Y$_{4}$Ru$_{2}$CuZn (No. 166) | r²SCAN | energy above hull 21 meV/atom | cohesive energy 4.64 eV/atom | states at Fermi level 0.64 per eV per atom | unenhanced Sommerfeld coefficient 12.00 mJ/(mol K²) | density 6.97 g/cm³
ScAg$_{8}$Al$_{4}$ (No. 139) | r²SCAN | energy above hull 27 meV/atom | cohesive energy 3.33 eV/atom | states at Fermi level 0.37 per eV per atom | unenhanced Sommerfeld coefficient 11.3 mJ/(mol K²) | density 7.54 g/cm³
zeta-Pu$_{3}$Ga | r²SCAN | energy above hull 0.0 meV/atom | cohesive energy 3.56 eV/atom | states at Fermi level 0.62 per eV per atom | unenhanced Sommerfeld coefficient 5.84 mJ/(mol K²) | density 13.56 g/cm³ | formation energy with spin-orbit coupling -0.358 eV/atom; vs experimental value: density 14.29 g/cm³ (β (high temperature), partially ordered AuCu3 type, X-ray), formation enthalpy -0.4098 eV/atom (solution calorimetry)
CeCoP (No. 109) | r²SCAN | energy above hull 104 meV/atom | cohesive energy 5.10 eV/atom | states at Fermi level 0.89 per eV per atom | unenhanced Sommerfeld coefficient 6.30 mJ/(mol K²) | density 7.30 g/cm³
Ag$_{3}$SbTe$_{4}$ (No. 12) | r2SCAN+rVV10 | energy above hull 22 meV/atom | cohesive energy 2.86 eV/atom | states at Fermi level 0.40 per eV per atom | unenhanced Sommerfeld coefficient 7.52 mJ/(mol K²) | density 7.58 g/cm³ | formation energy with spin-orbit coupling -0.060 eV/atom
MnPd$_{12}$Ga$_{3}$ (No. 123) | r²SCAN | energy above hull 45 meV/atom | cohesive energy 4.24 eV/atom | states at Fermi level 0.76 per eV per atom | unenhanced Sommerfeld coefficient 28.8 mJ/(mol K²) | density 10.89 g/cm³
NiRhGa$_{2}$ (No. 123) | r²SCAN | energy above hull 47 meV/atom | cohesive energy 4.46 eV/atom | states at Fermi level 0.48 per eV per atom | unenhanced Sommerfeld coefficient 4.52 mJ/(mol K²) | density 9.79 g/cm³
Sc$_{3}$Zr$_{3}$MnSb$_{2}$ (No. 189) | r²SCAN | energy above hull 59 meV/atom | cohesive energy 4.71 eV/atom | states at Fermi level 0.58 per eV per atom | unenhanced Sommerfeld coefficient 12.33 mJ/(mol K²) | density 5.95 g/cm³ | formation energy with spin-orbit coupling -0.550 eV/atom
Mg$_{16}$ZnAl$_{12}$ (No. 8) | r²SCAN | energy above hull 8 meV/atom | cohesive energy 2.50 eV/atom | states at Fermi level 0.31 per eV per atom | unenhanced Sommerfeld coefficient 21.5 mJ/(mol K²) | density 2.29 g/cm³
NdPt$_{4}$Ge$_{12}$ (No. 204) | r²SCAN (remark: 4f levels left out) | energy above hull 31 meV/atom | states at Fermi level 0.53 per eV per atom | unenhanced Sommerfeld coefficient 21.2 mJ/(mol K²) | density 9.23 g/cm³ | formation energy with spin-orbit coupling -0.371 eV/atom
KNa$_{4}$Cu$_{3}$Cl$_{12}$ (No. 204) | r²SCAN | energy above hull 54 meV/atom | cohesive energy 2.98 eV/atom | states at Fermi level 0.73 per eV per atom | unenhanced Sommerfeld coefficient 34.6 mJ/(mol K²) | density 2.61 g/cm³
BaMnNiP2 (I-4m2) | r²SCAN | energy above hull 42 meV/atom | cohesive energy 4.26 eV/atom | states at Fermi level 0.38 per eV per atom | unenhanced Sommerfeld coefficient 4.45 mJ/(mol K²) | density 5.35 g/cm³
CuAuZn3 (P21/m) | r²SCAN | energy above hull 58 meV/atom | cohesive energy 2.46 eV/atom | states at Fermi level 0.23 per eV per atom | unenhanced Sommerfeld coefficient 2.75 mJ/(mol K²) | density 10.47 g/cm³ | formation energy with spin-orbit coupling -0.115 eV/atom
Ti$_{8}$CoNi$_{3}$ (No. 123) | r²SCAN | energy above hull 4 meV/atom | cohesive energy 4.95 eV/atom | states at Fermi level 0.69 per eV per atom | unenhanced Sommerfeld coefficient 19.7 mJ/(mol K²) | density 5.93 g/cm³
La$_{2}$Pd$_{4}$Zn$_{3}$In (No. 115) | r²SCAN | energy above hull 46 meV/atom | cohesive energy 3.80 eV/atom | states at Fermi level 0.49 per eV per atom | unenhanced Sommerfeld coefficient 11.5 mJ/(mol K²) | density 8.39 g/cm³
Cs$_{3}$Ce$_{3}$SnSe$_{8}$ (No. 166) | r2SCAN+rVV10 | energy above hull 51 meV/atom | cohesive energy 4.37 eV/atom | states at Fermi level 0.91 per eV per atom | unenhanced Sommerfeld coefficient 32.2 mJ/(mol K²) | density 4.88 g/cm³ | formation energy with spin-orbit coupling -1.671 eV/atom